r²SCAN+D3(BJ) run on Ag2CdGeS4 [Pmn21], Mo substituting for Ag, 1 in 8 finished: theoretical maximum bandgap in the neighbourhood of the Fermi energy = 0.413 eV, theoretical highest occupied to lowest unoccupied eigenvalue gap = 0.413 eV [lab value: undoped Ag2CdGeS4 (Pna21): band gap = 2.32 eV (UV/vis/NIR diffuse reflectance)]
HSE06 run on Cd₆SSeTe₄ [No. 156], antimony on the tellurium site (site 3 of 4), on 1 of 12 sublattice sites (remark: doubtful) finished: theoretical maximum bandgap in the neighbourhood of the Fermi energy = 0.686 eV, net spin magnetisation per cell = 0.000 μ_B, largest atomic spin magnetic moment = 0.000 μ_B